Calculations on Ti3NbIn2N2 in P3m1 with PBEsol yield a volume of 14.3 Å³ per atom.

Calculations on MgInO5P in Pnnm with r2SCAN+rVV10 yield a volume of 13.1 Å³ per atom.

Calculations on Hg8S6SeTe in R3m with r²SCAN yield a volume of 27.6 Å³ per atom.

Calculations on NiCaGeN in P4/nmm with r²SCAN yield a volume of 14.7 Å³ per atom.

With WC, we obtain for ZnMg4Se5 in R-3m a volume of 20.0 Å³ per atom.

Calculations on AgCu in P6/mmm with r2SCAN+D3(BJ)-ATM yield a volume of 16.3 Å³ per atom.

With r²SCAN, we obtain for ZrNbB4 in Pmmm (1 + 1 superlattice) a volume of 9.7 Å³ per atom.

Calculations on PbLiNaSe2 in C2/m with r2SCAN+rVV10 yield a volume of 25.2 Å³ per atom.

Calculations on HfCaRb2Te4 in P2/m with r2SCAN+rVV10 yield a volume of 35.5 Å³ per atom.

Calculations on CrMoAs2 in Imm2 with r²SCAN yield a volume of 15.8 Å³ per atom.

Calculations on CClN in Pmmn (at 1.5 GPa) with PET-OMat-S+D3(BJ) (machine-learned potential) yield a volume of 17.7 Å³ per atom. Measurements on CClN (Pmmn) at ambient pressure find a volume of 21.63 Å³/atom (diffraction).

With r²SCAN, we obtain for GaMo2C in P-6m2 a volume of 13.1 Å³ per atom.